{"formula": "Y2MgAg3", "sg": "P-3m1", "xc": "r2SCAN", "theoretical energy band gap [eV]": 0.00}
{"formula": "Be0.5Zn0.5SiN2", "sg": "Pna21", "case": "randomly substituted solid solution", "xc": "HSE06", "theoretical Eg^SOC [eV]": 6.02, "theoretical lowest direct bandgap [eV]": 6.14, "theoretical Eg bowing factor [eV]": 1.84}
{"formula": "GdTeF", "sg": "P4/nmm", "xc": "PBEsol", "Hill shear modulus [GPa]": 42.39, "isotropic Young's modulus in the Voigt–Reuss–Hill (VRH) scheme [GPa]": 107.8, "C11 [GPa]": 126.3, "C12 [GPa]": 64.03, "C13 [GPa]": 57.45, "C33 [GPa]": 104.0}
{"formula": "Zn2Ga2O5", "sg": "R3m", "xc": "r2SCAN", "maximum longitudinal piezoelectric coefficient e33* [C/m2]": 0.19, "maximum longitudinal piezoelectric strain coefficient [pC/N]": 2.3, "max. piezo charge constant d (shear mode) [pC/N]": 4.6, "magnitude of the hydrostatic piezoelectric coefficient dh [pC/N]": 0.0, "effective g33 along the optimum direction [mV m/N]": 21.6, "maximum k_t² [%]": 0.1}
{"formula": "monoclinic LaInO3", "sg": "P21/m", "case": "T = 600 K", "xc": "r2SCAN", "median free path of the heat carriers [nm]": 20, "median group velocity of heat-carrying phonons [km s⁻¹]": 2.7, "median phonon lifetime (heat-carrying modes) [ps]": 7.0}
{"formula": "monoclinic HgSnS", "sg": "P21/m", "xc": "HSE06 + SOC", "intrinsic Seebeck coefficient at 300 K with DOS scattering [μV K⁻¹]": 31, "intrinsic Seebeck coefficient at 600 K with DOS scattering [μV K⁻¹]": 42, "intrinsic Seebeck coefficient at 900 K with DOS scattering [μV K⁻¹]": 44}
{"formula": "orthorhombic Cs2Se3", "sg": "Cmc21", "xc": "r2SCAN+rVV10", "cell volume per atom [Å³/atom]": 37.0, "measured": "volume 37.86 Å³/atom (diffraction)"}
{"formula": "scheelite-type BaWO4", "xc": "r2SCAN", "per cent change in a-axis length for a unit-cell volume change of 1 per cent": 0.28, "linear strain along c (%) per 1% increase in volume": 0.45}
{"formula": "tetragonal Co4Ni4Pt", "sg": "I4/mmm", "case": "double counting: fixed, bands: r2scan, kelvin: 600", "xc": "r2SCAN+DMFT at 600 K with a fixed double counting", "magnetic-ion contribution to the states at the poorer edge of the DMFT gap (0 if there is no gap or a wide band sets it) [%]": 0.00}
{"formula": "chalcopyrite ZnGeAs2", "sg": "I-42d", "case": "T = 300 K", "xc": "r2SCAN", "lattice thermal conductivity (κl) along [100] [W m⁻¹ K⁻¹]": 19, "b-axis lattice thermal conductivity [W m⁻¹ K⁻¹]": 19, "c-axis lattice thermal conductivity [W m⁻¹ K⁻¹]": 20, "measured": "thermal conductivity 0.11 W/(cm K) (300 K)"}
{"formula": "monoclinic YGa2BO6", "sg": "C2/c", "xc": "r2SCAN", "n-type DOS effective mass [m_0]": 0.47, "effective density of states for electrons at T = 300 K [cm⁻³]": 8.1e+18, "energy offset of the second conduction band from the first [eV]": 1.57, "effective mass (holes) [m_0]": 2.7, "density of states effective mass of holes [m_0]": 3.0, "NV (300 K) [cm⁻³]": 1.3e+20}
{"formula": "monoclinic Sr2ZnBiAs", "sg": "P21/m", "xc": "r2SCAN+rVV10", "principal EFG component Vzz at the Zn site [×10²¹ V/m²]": 11.2, "EFG asymmetry parameter η at the Zn site": 0.61, "Zn quadrupolar coupling constant CQ (absolute value) [MHz]": 33.0, "frequency of the uppermost Zn NQR line [MHz]": 9.31, "principal EFG component Vzz at the Bi site [×10²¹ V/m²]": -17.3, "EFG asymmetry parameter η at the Bi site": 1}